Measurements on Cs3NbSe4 (Pnma, Z = 4, 293 K, diffraction) yield a cell volume V of 1257 Å³.
Measurements on CoGa3 (P42/mnm, 16 atoms per cell) yield a cell volume V of 249.6 Å³.
By experiment, one obtains for Ce2InNi2 (U3Si2 type, P4/mbm, Z = 2) a cell volume V of 210.9 Å³.
By experiment, one obtains for V3AuN (Pm-3m, 5 atoms per cell) a cell volume V of 62.19 Å³.
By experiment, one obtains for AlH12C4N (P21/c, Z = 4, 293 K, diffraction) a cell volume V of 699.4 Å³.
Measurements on Mg3La (BiF3 type, Fm-3m, Z = 4) yield a cell volume V of 423.4 Å³.
Measurements on SrWO4 (scheelite type, I41/a, Z = 4) yield a cell volume V of 347.3 Å³.
Measurements on C10H8Br2Cl2N2Pt (P-1, Z = 1, 150 K, diffraction) yield a cell volume V of 326.7 Å³.
By experiment, one obtains for Ce3Si2 (P4/mbm, Z = 2) a cell volume V of 264.6 Å³.
By experiment, one obtains for Zr6Ni7Al16 (G phase, Mg6Cu16Si7 type, Fm-3m, 116 atoms per cell, nominal composition) a cell volume V of 1763 Å³.
Measurements on Co2MoB4 (Immm, 14 atoms per cell, single crystal, 293 K, single-crystal X-ray diffraction) yield a cell volume V of 115.9 Å³.
Measurements on CuAlTe2 (I-42d, Z = 4, experimental value quoted from Hahn et al.) yield a cell volume V of 418.4 Å³.